First-principles data

formula; space group; case; functional; computed band gap [eV]; measured
Hf6GeAs2; P3; -; HSE; 0.00; -
MgGeO3; R-3c; -; DD-RSH-CAM with spin-orbit coupling; 6.13; MgGeO3 (Pbca): optical gap 5.68 eV (polycrystal, 295 K, diffuse reflectance)
ternary skutterudite Ge3Ir2Se3; R-3; -; HSE; 1.40; -
TlInCl6; C2; -3.6% biaxial strain in the (001) plane, other dimensions held; rSCAN; 3.09; -
CuTeSe; Pnma; -; HSE; 0.00; CuTeSe (phase not stated): band gap 0 eV (a metal, no gap)
HfVMoGa4; I-4m2; -; HSE; 0.00; -
WZnAl2; I4/mmm; -; r²SCAN; 0.00; -
PdPt3Ge8; Pm-3m, no. 221; -; PBEsol+DMFT; 0.00; -
Sr2Co0.25Ca0.75WO6; P-1, no. 2; chemically disordered alloy; HSE; 3.72; -
Ti4N3; I4/mmm; (100) surface, 4.2 Å film; HISS; 0.00; -
Cs2YbCl4; I4/mmm, no. 139; -; DD-RSH-CAM+SOC; 6.70; -
Ir3SiO8; Immm, no. 71; lattice parameters set to Ir3RuO8 values; HSE; 0.00; -
NbCoNiAl(110); F-43m, no. 216; 10.4 Å slab; DFT-LDA; 0.00; -
C10H14Cl3NO5; P2_1, no. 4; -; HSE; 4.89; -
CaFe0.75Mg0.25Si2O6; C2/c; random alloy; HSE; 3.77; -
W2GeSi3(100); P2_1/m, no. 11; 9.1 Å slab; HSE03+SOC; 0.00; -